First-principles data

With non-SCC DFTB (tight binding), we obtain for β-cristobalite silica (No. 122) (remark: without LO-TO splitting) a highest optical phonon frequency at Γ of 1173 cm^-1. Experimentally, SiO2 (P42/mnm) has a highest zone-centre phonon of 966.2 cm⁻¹ (Raman).

Calculations on C2H3O7PU (P21/c) with r2SCAN+rVV10 (remark: without LO-TO splitting) yield a highest optical phonon frequency at Γ of 3100 cm^-1.

With DFT-r2SCAN, we obtain for HfV2Rh9 (P-3m1) (remark: without LO-TO splitting) a highest optical phonon frequency at Γ of 267 cm^-1.

Calculations on hexagonal Ba₅P₃H (No. 193) with r2SCAN+rVV10 (remark: has imaginary modes; without LO-TO splitting) yield a highest optical phonon frequency at Γ of 644 cm^-1.